Simulation summary

| Formula | Symmetry | Method | K_0 [GPa] | measured |
|---|---|---|---|---|
| magnesium manganese fluoride MgMnF4 | Cmmm | r²SCAN+U | 100 | - |
| Rb2PdO2 | Cmc21 | GGA-PBEsol | 56 | - |
| Cd2AsCl2 | P21/c | r²SCAN+rVV10 | 40 | - |
| Nd12Re5C15 | P-62m | r²SCAN | 121 | - |
| K2Ca(CO3)2 | R-3m | rev-vdW-DF2, Reuss's bound, as under hydrostatic pressure | 47 | bulk modulus 46.9 GPa (single crystal, 295 K, single-crystal and powder synchrotron XRD in a diamond anvil cell) |
| Cu3VO3Te | R3m | LDA+U | 40 | - |
| intermetallic Y4Mg3Ag10 | Cmce | r²SCAN | 78 | - |
| sodium hafnium sulfide NaHfS2 | R-3m | HSE | 66 | - |
| Ti3GeN2 | P63/mmc | r²SCAN | 210 | - |
| scandium gallium chromium oxide Sc11Ga20CrO48 | P1 | r²SCAN | 157 | - |
| AlMo(BO3)2 | R-3 | r²SCAN+U | 210 | - |
| Y3ScO | Pm-3m | r²SCAN | 66 | - |
| Zr3Te2 | I4/mmm | r²SCAN+D4 | 47 | - |
| magnesium orthovanadate | Cmce | r²SCAN | 121 | - |
| intermetallic DyMn6Sn6 | P6/mmm | r²SCAN | 65 | - |
| intermetallic RuZn6 | Fm-3m | r²SCAN | 121 | - |